Computed values

When monoclinic CsKGeSe3 (space group C2/m, monoclinic) is calculated with r2SCAN, the r2SCAN band gap without spin-orbit coupling is 1.82 eV.
When LaYO2Br2 (space group P4mm) is calculated with r2SCAN, the r2SCAN band gap without spin-orbit coupling is 4.36 eV.
When monoclinic H3O2 (space group C2/c, monoclinic) is calculated with r2SCAN, the r2SCAN band gap without spin-orbit coupling is 4.54 eV.
When triclinic C14H13N5O2S (space group P-1, triclinic) is calculated with r2SCAN, the r2SCAN band gap without spin-orbit coupling is 1.56 eV.
When hexagonal Ba3Sr3As4P2 (space group P-62m, hexagonal) is calculated with r2SCAN, the r2SCAN band gap without spin-orbit coupling is 0.62 eV.
We ran r2SCAN on orthorhombic Lu(SeO3)Cl (space group Pnma, orthorhombic) and found that its r2SCAN band gap without spin-orbit coupling is 4.93 eV.
When Na2BaSrBr6 (space group R3) is calculated with r2SCAN, the r2SCAN band gap without spin-orbit coupling is 5.15 eV.
When Ba2Ag2ThSe5 (space group C2/m) is calculated with r2SCAN, the r2SCAN band gap without spin-orbit coupling is 1.33 eV.
When hexagonal CaH2 is calculated with r2SCAN, the r2SCAN band gap without spin-orbit coupling is 1.11 eV.
When monoclinic Na2UB2O7 (space group C2/c, monoclinic) is calculated with r2SCAN, the r2SCAN band gap without spin-orbit coupling is 2.32 eV.
When monoclinic (NH4)3P3O6N3H3·H2O (space group P2_1, monoclinic) is calculated with r2SCAN, the r2SCAN band gap without spin-orbit coupling is 5.34 eV.
We ran r2SCAN on monoclinic AgZrCl5 (space group C2/c, monoclinic) and found that its r2SCAN band gap without spin-orbit coupling is 2.74 eV.
We ran r2SCAN on rhombohedral SbF3 (space group R-3, rhombohedral) and found that its r2SCAN band gap without spin-orbit coupling is 5.12 eV. Measurements on SbF3 (Ama2) find an optical gap of 4.3 eV (UV-vis-NIR absorption edge).